Computed values

[r2SCAN+rVV10] Y4SbTe3 (space group I4/mmm): compression modulus = 67 GPa
[r2SCAN] Li2HgGeO4 (space group Pmn21): average volume per atom = 11.8 Å³ per atom
[r2SCAN+rVV10] NaIn4I5 (space group R-3m), +2.4% isotropic strain within the (0001) plane: average volume per atom = 39.8 Å³ per atom
[HSE06] K2AgSb (space group Cmcm), substitutional strontium impurity at the potassium site: transition level ε(1+/0) measured from the VBM = 1.64 eV, transition level ε(1+/0) measured down from the CBM = 0.05 eV
[PBEsol] metallic rhodium: average volume per atom = 13.5 Å³ per atom [lab value: volume 13.75 Å³/atom (diffraction)]
[r2SCAN+rVV10 with HSE06 band edges] Rb2(OH)Br (space group P21/m), substitutional sulfur impurity at the bromine site, growth conditions most conducive to defect formation: formation energy E_f of the defect with charge +1 for a Fermi level at the top of the valence band = 0.83 eV, formation energy E_f of the defect with charge 0 for a Fermi level at the top of the valence band = 1.65 eV, formation energy E_f of the defect with charge -1 for a Fermi level at the top of the valence band = 4.04 eV
[r2SCAN] Sr3TbRhO6 (space group R-3c), at T = 600 K: κL ∥ a (within one 100 nm grain) = 1.9 W m⁻¹ K⁻¹, b-axis lattice thermal conductivity of a single 100 nm grain = 1.9 W m⁻¹ K⁻¹, lattice thermal conductivity κL of an individual 100 nm crystallite along the c axis = 3.1 W m⁻¹ K⁻¹
[r2SCAN] Hf9N8Te8 (space group Pm): E_form = -1.37 eV per atom
[r2SCAN+rVV10] Cmcm CaAg(001) on Pm-3m FeCo(110): work of separation per unit area = 2.35 J/m^2, minimum atom–atom distance between film and substrate = 2.69 angstrom, CPD = -1.83 eV
[r2SCAN+rVV10] P2/c LuTaO4(010)/P-3m1 SrZn2As2(0001) junction: work of separation per unit area = 0.61 J/m^2, minimum atom–atom distance between film and substrate = 2.12 angstrom, interface dipole barrier = -0.58 eV
[MACE-MPA-0 (machine-learned potential)] V4CN3 (space group Pmm2): G_Hill = 128.2 GPa, E_VRH = 339.5 GPa, Poisson's ratio from the Hill-averaged bulk and shear moduli = 0.325, vL (polycrystal) = 9.083 km/s, speed of sound (shear waves, polycrystal) = 4.627 km/s, Debye temperature derived from elastic moduli = 743.7 K
[r2SCAN] hexagonal lanthanum(III) oxide (space group P-3m1), vacancy-zirconium pair (Va_La–Zr_La): transition level ε(2-/3-) measured from the VBM = 4.28 eV
[GFN1-xTB (tight binding)] hexagonal diamond tin (space group P63/mmc), -1.5% isotropic strain within the (0001) plane: E(ε) − E(0) = 5.002 meV per atom, average in-plane stress (tensile positive) = -1.584 GPa
[r2SCAN] Sc2ZrIr3 (space group Cmmm): n(Sc 3d) per atom summed over filled states = 1.8, occupied Sc 3d band center relative to the Fermi level = -3.17 eV, n(Zr 4d) per atom summed over filled states = 3.0, occupied Zr 4d band center relative to the Fermi level = -3.69 eV, n(Ir 5d) per atom summed over filled states = 8.0, occupied Ir 5d band center relative to the Fermi level = -3.37 eV
[HSE06] Ag2Te2Se(100) slab (space group C2/m), 6.9 Å thick: calculated Eg = 0.00 eV
[r2SCAN with HSE06 band edges] RuP3 (space group P-1), vacant phosphorus site, Wyck. 2i, x/a = 0.16, y/b = 0.78, z/c = 0.34 (remark: further charges may be stable): ZPL energy for hole capture by the 0 charge state = 1.02 eV, reorganisation energy λ for hole capture by a centre of charge 0 = 0.12 eV, mean energy of the phonons coupled to hole capture by a centre of charge 0 = 39 meV, lower bound on the electron–phonon coupling strength (Huang–Rhys S) for hole capture at defect charge 0 = 3.2, classical hole capture barrier (q = 0) = 1.63 eV, PL peak position for radiative hole capture by the 0 charge state = 0.90 eV